DFT results

YNi2O4 [I41/a] (double counting: fixed, kelvin: 600) was studied in PBEsol+DMFT at 600 K with a fixed double counting, paramagnetic, where its Eg (DMFT, paramagnetic) equals 0.0 eV, its effective mass enhancement from dynamical mean-field theory equals 3.7, its DMFT Sommerfeld coefficient per mole of formula units equals 48.8 mJ/(mol K²), its largest PM-state long-lived site magnetic moment along one axis calculated with DMFT equals 0.9 μ_B and its highest DMFT-calculated instantaneous local moment along the quantization axis equals 1.36 μ_B.

Within DFT-PBE, the Ir-Rh-Al compound IrRhAl2 [P4/mmm] (remark: without LO-TO splitting) is found to have a highest-frequency Γ mode without LO–TO splitting of 331 cm-1.

RbBiO2 (rubidium bismuth oxide) [C2/c] was studied in hybrid DFT (HSE06), where its high-frequency dielectric constant equals 3.43, its lowest Γ-point optical vibrational wavenumber equals 55 cm-1 and its highest Γ-point phonon frequency including LO–TO splitting equals 614 cm-1.

Within DFT (r2SCAN), CsFe2Sb2 (cesium iron antimonide) [Cmcm] is found to have a density ρ of 5.60 g/cm^3, an energy above the lowest-energy combination of other phases of 110 meV atom⁻¹, a cohesive energy of the solid of 3.19 eV per atom and a D(EF) of 0.17 per eV per atom.

Within DFT (r2SCAN), ZnGeO3 [R3m] is found to have a net magnetic moment μ of 0.00 μB/atom.

anti-Ruddlesden–Popper Ba4As2O was studied in DFT (r2SCAN), where its high-frequency dielectric constant equals 7.67.

Li3TaO4 (lithium tantalum oxide) [I-42m] was studied in hybrid DFT (HSE06), where its calculated VBM–CBM gap equals 6.96 eV. In experiments on Li3TaO4 (alloy, Fm-3m), the band gap is 4.65 eV.

Within DFT (r2SCAN), Na2ZnCl4 (sodium zinc chloride) [Fd-3m] is found to have a calculated minimum direct energy gap of 4.81 eV.

KLu(SO4)2 [P-3m1] was studied in hybrid DFT (HSE06), where its calculated minimum direct energy gap equals 7.44 eV.

ZrTaSe3 (zirconium tantalum selenide) [P6322] was studied in DFT-PBE, where its E_f equals -1.07 eV per atom.

InAsF6 [R-3] was studied in hybrid DFT (HSE06), where its calculated VBM–CBM gap equals 4.78 eV.

Within r²SCAN+U, BaFeGaO4 (barium iron gallium oxide) [P63] is found to have a density ρ of 4.78 g/cm^3 and an energy above the lowest-energy combination of other phases of 47 meV atom⁻¹.

Within DFT-PBEsol, B8PN7 [P3m1] is found to have a volume per atom of 6.6 Å3/atom.

Within r²SCAN+rVV10, Cs4RaNp3O12 (cesium radium neptunium oxide) [Amm2] is found to have a bulk modulus K of 63 GPa.

Within strained cells' stresses (r²SCAN), kesterite-type Cu2ZnSiS4 (temperature: 300, bands: hse06, carriers: holes, doping: 19) is found to have a longitudinal modulus used as AMSET input of 139 GPa.

Sr4Pt4SiP3 [R3] was studied in DFT-PBEsol, where its line resistivity at 8 nm linewidth and 300 K (square cross-section) equals 217.2 μΩ cm.